{"compound": "FeBr3", "space_group": "R-3", "method": "r²SCAN+rVV10", "maximum local moment m_max [μ_B]": 3.91, "Js [T]": 0.00, "E(lowest non-FM order) − E(FM) [meV per magnetic atom]": -16, "experiment": "ordered moment 4.9 μB (single crystal, for Fe, 4.8 K, single-crystal neutron diffraction)"}
{"compound": "monoclinic KCoCl₃", "space_group": "C2/c, No. 15", "method": "r²SCAN+rVV10", "maximum local moment m_max [μ_B]": 2.49, "Js [T]": 0.00, "E(lowest non-FM order) − E(FM) [meV per magnetic atom]": -94.8}
{"compound": "orthorhombic NiSiN₂", "space_group": "I2₁2₁2₁, No. 24", "method": "r2SCAN meta-GGA", "maximum local moment m_max [μ_B]": 1.36, "Js [T]": 0.00}
{"compound": "triclinic CoCrGe₂O₆(OH)₂", "space_group": "P1, No. 1", "method": "r2SCAN meta-GGA", "maximum local moment m_max [μ_B]": 2.33, "Js [T]": 0.00, "E(lowest non-FM order) − E(FM) [meV per magnetic atom]": -1}
{"compound": "rhombohedral VF₃", "space_group": "R3̄c, No. 167", "method": "r2SCAN meta-GGA", "maximum local moment m_max [μ_B]": 1.53, "Js [T]": 0.46, "E(lowest non-FM order) − E(FM) [meV per magnetic atom]": 4}
{"compound": "EuAgIn", "space_group": "Imm2", "method": "r2SCAN meta-GGA", "maximum local moment m_max [μ_B]": 6.88, "Js [T]": 0.00, "absolute spin polarisation at the Fermi level [%]": 0.0, "E(lowest non-FM order) − E(FM) [meV per magnetic atom]": -10}
{"compound": "cubic K₂MgNbF₆", "space_group": "Fm3̄m, No. 225", "method": "r2SCAN meta-GGA", "remark": "the magnetic order is undecided", "maximum local moment m_max [μ_B]": 1.56, "Js [T]": 0.00, "E(lowest non-FM order) − E(FM) [meV per magnetic atom]": 0.0}
{"compound": "V3Mn2", "space_group": "P4/nmm", "method": "r2SCAN meta-GGA", "maximum local moment m_max [μ_B]": 3.14, "Js [T]": 0.00, "absolute spin polarisation at the Fermi level [%]": 0.0}
{"compound": "tetragonal Rb₂ZnFe₂S₄", "space_group": "P4₂/nnm, No. 134", "method": "r2SCAN meta-GGA", "maximum local moment m_max [μ_B]": 3.20, "Js [T]": 0.00, "E(lowest non-FM order) − E(FM) [meV per magnetic atom]": -79}
{"compound": "La12Co6In", "space_group": "Im-3", "method": "r2SCAN meta-GGA", "remark": "the magnetic order is undecided", "maximum local moment m_max [μ_B]": 0.98, "Js [T]": 0.01, "absolute spin polarisation at the Fermi level [%]": 6, "E(lowest non-FM order) − E(FM) [meV per magnetic atom]": -17}
{"compound": "K2Cr5O12", "space_group": "F-43m", "method": "r2SCAN meta-GGA", "maximum local moment m_max [μ_B]": 2.21, "Js [T]": 0.00, "E(lowest non-FM order) − E(FM) [meV per magnetic atom]": -22.9}
{"compound": "AcCu3Tc4O12", "space_group": "Im-3", "method": "r2SCAN meta-GGA", "maximum local moment m_max [μ_B]": 1.48, "Js [T]": 0.00, "absolute spin polarisation at the Fermi level [%]": 0.0, "E(lowest non-FM order) − E(FM) [meV per magnetic atom]": -41}
{"compound": "UIrO6", "space_group": "R-3", "method": "r²SCAN+U", "maximum local moment m_max [μ_B]": 0.90, "Js [T]": 0.00, "absolute spin polarisation at the Fermi level [%]": 0.0, "E(lowest non-FM order) − E(FM) [meV per magnetic atom]": -130}
{"compound": "LuMn2B6", "space_group": "Immm", "method": "r2SCAN meta-GGA", "maximum local moment m_max [μ_B]": 1.85, "Js [T]": 0.00, "absolute spin polarisation at the Fermi level [%]": 0.0, "E(lowest non-FM order) − E(FM) [meV per magnetic atom]": -130}
{"compound": "hexagonal CoReO₄Br", "space_group": "P6₃mc, No. 186", "method": "r2SCAN meta-GGA", "remark": "the magnetic order is undecided", "maximum local moment m_max [μ_B]": 2.42, "Js [T]": 0.24, "E(lowest non-FM order) − E(FM) [meV per magnetic atom]": 0.0}
{"compound": "monoclinic Sr₂YbNbO₆", "space_group": "P2₁/c, No. 14", "method": "r2SCAN meta-GGA", "maximum local moment m_max [μ_B]": 0.94, "Js [T]": 0.00}
{"compound": "tetragonal Sc₂Al", "space_group": "I4/mmm, No. 139", "method": "r2SCAN meta-GGA", "remark": "the magnetic order is undecided", "maximum local moment m_max [μ_B]": 0.41, "Js [T]": 0.00, "absolute spin polarisation at the Fermi level [%]": 0.0, "E(lowest non-FM order) − E(FM) [meV per magnetic atom]": -4}
{"compound": "Ba4PrMn3O12", "space_group": "R-3m", "method": "r2SCAN meta-GGA", "remark": "4f moments left out; the magnetic order is undecided", "maximum local moment m_max [μ_B]": 2.43, "Js [T]": 0.00, "absolute spin polarisation at the Fermi level [%]": 0.0, "E(lowest non-FM order) − E(FM) [meV per magnetic atom]": -1}
{"compound": "rhombohedral Y₂Co₈Ni₉", "space_group": "R3̄m, No. 166", "method": "r2SCAN meta-GGA", "maximum local moment m_max [μ_B]": 1.95, "Js [T]": 0.91, "absolute spin polarisation at the Fermi level [%]": 56, "E(lowest non-FM order) − E(FM) [meV per magnetic atom]": 68}
{"compound": "orthorhombic Y₂Fe₂ZnSi₃", "space_group": "Amm2, No. 38", "method": "r2SCAN meta-GGA", "maximum local moment m_max [μ_B]": 2.62, "Js [T]": 0.43, "absolute spin polarisation at the Fermi level [%]": 10, "E(lowest non-FM order) − E(FM) [meV per magnetic atom]": 2.8}
{"compound": "UAsTe", "space_group": "I4/mmm", "method": "r²SCAN+rVV10", "maximum local moment m_max [μ_B]": 2.36, "Js [T]": 0.00, "absolute spin polarisation at the Fermi level [%]": 0.0, "E(lowest non-FM order) − E(FM) [meV per magnetic atom]": -222, "experiment": "ordered moment 1.59 μB (for U, at liquid helium temperature, by neutron diffraction), saturation moment per atom 0.43 μB (magnetization)"}
{"compound": "orthorhombic TaNiIr₂", "space_group": "Ama2, No. 40", "method": "r2SCAN meta-GGA", "maximum local moment m_max [μ_B]": 0.18, "Js [T]": 0.05, "absolute spin polarisation at the Fermi level [%]": 5, "E(lowest non-FM order) − E(FM) [meV per magnetic atom]": 1}
{"compound": "CuRhF6", "space_group": "P312", "method": "r2SCAN meta-GGA", "maximum local moment m_max [μ_B]": 0.99, "Js [T]": 0.00, "E(lowest non-FM order) − E(FM) [meV per magnetic atom]": -18}
{"compound": "Li3MnO4", "space_group": "Pmn21", "method": "r²SCAN+U", "remark": "the magnetic order is undecided", "maximum local moment m_max [μ_B]": 1.58, "Js [T]": 0.28, "E(lowest non-FM order) − E(FM) [meV per magnetic atom]": 0.0}
{"compound": "cubic Fe₃Pd", "space_group": "Fm3̄m, No. 225", "method": "r2SCAN meta-GGA", "maximum local moment m_max [μ_B]": 3.17, "Js [T]": 2.08, "absolute spin polarisation at the Fermi level [%]": 57, "E(lowest non-FM order) − E(FM) [meV per magnetic atom]": 129}
{"compound": "B2 ScMg", "space_group": "Pm-3m", "method": "r2SCAN meta-GGA", "remark": "the magnetic order is undecided", "maximum local moment m_max [μ_B]": 0.19, "Js [T]": 0.00, "absolute spin polarisation at the Fermi level [%]": 0.0, "E(lowest non-FM order) − E(FM) [meV per magnetic atom]": -1}
{"compound": "tetragonal GdReO₄Br₂", "space_group": "I4̄m2, No. 119", "method": "r2SCAN meta-GGA", "maximum local moment m_max [μ_B]": 6.91, "Js [T]": 0.00, "E(lowest non-FM order) − E(FM) [meV per magnetic atom]": -1}
{"compound": "SrCrO2", "space_group": "Amm2", "method": "r²SCAN+U", "maximum local moment m_max [μ_B]": 2.85, "Js [T]": 0.00, "E(lowest non-FM order) − E(FM) [meV per magnetic atom]": -225}
{"compound": "VMoBr6", "space_group": "P42/m", "method": "r2SCAN meta-GGA", "remark": "the magnetic order is undecided", "maximum local moment m_max [μ_B]": 2.10, "Js [T]": 0.05, "E(lowest non-FM order) − E(FM) [meV per magnetic atom]": -30}
{"compound": "orthorhombic RbKFe₄S₆", "space_group": "Amm2, No. 38", "method": "r2SCAN meta-GGA", "maximum local moment m_max [μ_B]": 3.08, "Js [T]": 0.00, "E(lowest non-FM order) − E(FM) [meV per magnetic atom]": -636}
{"compound": "trigonal Co₄Pt", "space_group": "P3̄m1, No. 164", "method": "r2SCAN meta-GGA", "maximum local moment m_max [μ_B]": 2.01, "Js [T]": 1.49, "absolute spin polarisation at the Fermi level [%]": 56, "E(lowest non-FM order) − E(FM) [meV per magnetic atom]": 23}
{"compound": "tetragonal Ba₃SnRe₂O₉", "space_group": "P4/mmm, No. 123", "method": "r2SCAN meta-GGA", "maximum local moment m_max [μ_B]": 1.21, "Js [T]": 0.00, "E(lowest non-FM order) − E(FM) [meV per magnetic atom]": -421}